Calculated properties

formula	space group	method	V/N [Å³ per atom]	measured
orthorhombic Cu₂ZnGeSe₂Te₂	#42	r²SCAN	24.4	-
monoclinic LaAlPAs	#8	HSE	26.1	-
monoclinic Rb₂ZnAsH	#11	r²SCAN+rVV10	27.7	-
tetragonal aluminium phosphide	#136	DFT-LDA	21.0	-
TaVTe3	C2/m	r²SCAN+rVV10	25.8	-
triclinic Fe₂₁Ga₇O₄₀	#1	r²SCAN+U	10.8	-
alpha-VIr	Cmmm	PET-OMat-S (machine-learned potential)	13.8	volume 13.67 Å³/atom (diffraction)
hexagonal lutetium scandium oxide	#185	r²SCAN	12.9	-
monoclinic Sn₂Pt₂S₆TeSe	#8	r²SCAN+D3(BJ)	22.5	-
monoclinic K₂EuSiSe₅	#14	r²SCAN	28.7	volume 28.44 Å³/atom (171 K, diffraction)
olivine-type CaYGaO₄	#62	HSE	14.5	-
3R-MoS2	R3m	r²SCAN+rVV10	18.0	volume 17.61 Å³/atom (diffraction)
rhombohedral Na₃PbCl₆	#148	r²SCAN+rVV10	26.9	-
Li8ThO6	R-3	r²SCAN	10.2	-
trigonal In₃PSb₂	#156	HISS+SOC	31.1	-
Y3Fe5O12	Ia-3d	r²SCAN+U	11.9	volume 11.84 Å³/atom (diffraction)